* PbBiHfO4Cl [P21/c]: HSE calculated band gap 1.39 eV
* YIn5AlN7 [R3m], +2% biaxial strain in the (0001) plane: GW (G0W0@PBEsol) calculated band gap 0.97 eV
* RbMgTlF4 [I4mm]: r²SCAN calculated band gap 4.66 eV
* ZrWSe2Te2 [P2/m]: optB86b-vdW calculated band gap 0.00 eV
* KCu2MnCl8 [P-1]: r²SCAN+U+rVV10 calculated band gap 0.42 eV
* W2NCl8 [P-1]: HSE calculated band gap 1.10 eV
* Li2In2SiS6 [Cc], on the r2SCAN structure: DD-r²SCANH with spin-orbit coupling calculated band gap 3.99 eV; vs experiment: band gap 3.61 eV (powder)
* ZnBrI [P63mc], under 4 GPa pressure: PBEsol+D3(BJ) calculated band gap 1.61 eV
* RuPtNi2Al4 [P4mm]: r²SCAN calculated band gap 0.00 eV
* TaAsS [P4/nmm]: r²SCAN calculated band gap 0.00 eV
* C8H6Br4 [P-1]: HSE calculated band gap 4.20 eV
* NaLi2SiF8 [P2/m]: HSE calculated band gap 3.80 eV
* RbAcSnS4 [P21/m]: HSE calculated band gap 3.27 eV
* TaFeAs [F-43m]: HSE calculated band gap 1.69 eV
* MoFe3Si2 [P4/mmm], uniaxial strain ∥ [001]: -0.8%: HSE calculated band gap 0.00 eV
* Li2AgZnF6 [P1]: HSE calculated band gap 2.90 eV
* scandium thiophosphate [P-1], -0.75% biaxial strain parallel to (001): HSE06+D3(BJ) calculated band gap 2.77 eV
* FrMo3O8 [P-3m1]: HSE calculated band gap 2.22 eV
* C5H11NO5 [Cc], at 6 GPa: DD-r²SCANH calculated band gap 9.01 eV
* Ca6MgCd3Al2 [I4mm]: HSE calculated band gap 0.00 eV
* Ti2TaC [P63/mmc], at 10 GPa: HSE calculated band gap 0.00 eV
* Er2RuIr [Fm-3m]: r²SCAN (remark: 4f levels left out) calculated band gap 0.00 eV
* HgZnSe2 [Cm], under 4 GPa pressure: MN12-SX calculated band gap 1.01 eV
* InGa2B2As5 [R3m], under 3 GPa pressure: vdW-DF3-opt1 calculated band gap 0.00 eV